Calculated properties

With r2SCAN+rVV10, we obtain for LiSrGe2 (#62) a density of 4.38 g/cm³, an energy above competing phases of 10 meV/atom, a cohesive energy of 3.53 eV/atom and a states at Fermi level of 0.38 per eV per atom.

With r²SCAN, we obtain for Lu3Zn4 (#139) a density of 9.45 g/cm³, a cohesive energy of 3.00 eV/atom and a states at Fermi level of 0.41 per eV per atom.

Calculations on ZnNiO2 (R-3m) with r2SCAN+U yield a density of 6.86 g/cm³.

With PBEsol, we obtain for YPt2In (#194) a density of 12.50 g/cm³ and a states at Fermi level of 0.58 per eV per atom.

Calculations on Zr2Co11 (#166) with PBE yield a density of 8.33 g/cm³, an energy above competing phases of 145 meV/atom, a cohesive energy of 5.23 eV/atom and a states at Fermi level of 1.44 per eV per atom.

Calculations on calcite CaCO3 (R-3c) with r²SCAN yield a density of 2.71 g/cm³, an energy above competing phases of -223 meV/atom and a cohesive energy of 6.08 eV/atom. As measured, it has a density of 2.71 g/cm³ (calcite, 298 K) and a cohesive energy of 2849.3 kJ/mol (298 K, standard enthalpy of atomisation).

With PBE, we obtain for B7O9F3 (#146) a density of 1.07 g/cm³, an energy above competing phases of 6 meV/atom and a cohesive energy of 6.42 eV/atom.

With r²SCAN, we obtain for ScAlCO (R-3m) a density of 3.52 g/cm³, an energy above competing phases of 168 meV/atom and a cohesive energy of 6.28 eV/atom.

Calculations on CoMnF6 (#2) with r2SCAN+U yield a density of 3.93 g/cm³ and an energy above competing phases of 33 meV/atom.

Calculations on stibioclaudetite (SbAsO3) with r2SCAN+rVV10 yield a density of 5.00 g/cm³, an energy above competing phases of 36 meV/atom and a cohesive energy of 4.23 eV/atom.

With PBEsol, we obtain for NaMnTiF6 (#149) a density of 3.24 g/cm³.

With PBE, we obtain for LiMg2NTe (#123) a density of 4.03 g/cm³, an energy above competing phases of 103 meV/atom and a cohesive energy of 3.21 eV/atom.

Calculations on Tl5Pd2F13 (#139) with r²SCAN yield a density of 7.99 g/cm³, an energy above competing phases of 20 meV/atom and a cohesive energy of 3.33 eV/atom.

With r2SCAN+rVV10, we obtain for beta-TeO2 (Pbca) a density of 5.80 g/cm³, an energy above competing phases of 7 meV/atom and a cohesive energy of 3.85 eV/atom. In the lab, it shows a density of 5.9 g/cm³ (orthorhombic, 298 K). In the lab, TeO2 (P41212) shows a cohesive energy of 3.57 eV per atom (heats of formation).

With r²SCAN, we obtain for LiHgInPb (#10) (no spin) a density of 9.08 g/cm³, a cohesive energy of 1.94 eV/atom and a states at Fermi level of 0.40 per eV per atom.

Calculations on MnRhIr (#107) with r²SCAN yield a density of 14.20 g/cm³, an energy above competing phases of 23 meV/atom, a cohesive energy of 5.56 eV/atom and a states at Fermi level of 0.78 per eV per atom.

Calculations on BaAlSiH (P3m1) with PBEsol yield a density of 3.956 g/cm³, a mean distance to the nearest neighbour of 2.140 Å, a lattice constant a of 4.301 Å, a lattice constant c of 5.069 Å and a mean distance from the Ba site to its 3 nearest neighbours of 2.556 Å. In experiments on BaAlSiH (P3m1), a = 4.309 Å (powder).

With r2SCAN+rVV10, we obtain for LiBe2AlTe4 (#82) a density of 4.58 g/cm³, an energy above competing phases of 34 meV/atom and a cohesive energy of 3.50 eV/atom.

With r²SCAN, we obtain for LiPd2Al (#225) a density of 7.66 g/cm³, an energy above competing phases of -40 meV/atom, a cohesive energy of 4.15 eV/atom and a states at Fermi level of 0.42 per eV per atom.

Calculations on LiTaWO6 (#102) with r²SCAN yield a density of 7.72 g/cm³, an energy above competing phases of 34 meV/atom and a cohesive energy of 6.48 eV/atom.

Calculations on CeNi3Al6 (#191) with r²SCAN yield a density of 5.26 g/cm³, an energy above competing phases of 172 meV/atom, a cohesive energy of 4.41 eV/atom and a states at Fermi level of 0.44 per eV per atom.

Calculations on Ca3PBrCl2 (#123) with PBEsol yield a density of 2.73 g/cm³.

With PBE, we obtain for LaTiTaO6 (#5) a density of 6.34 g/cm³, an energy above competing phases of 8 meV/atom and a cohesive energy of 7.22 eV/atom.

Calculations on lithium hexahydridoplatinate(IV) (#225) with PBEsol yield a density of 4.95 g/cm³.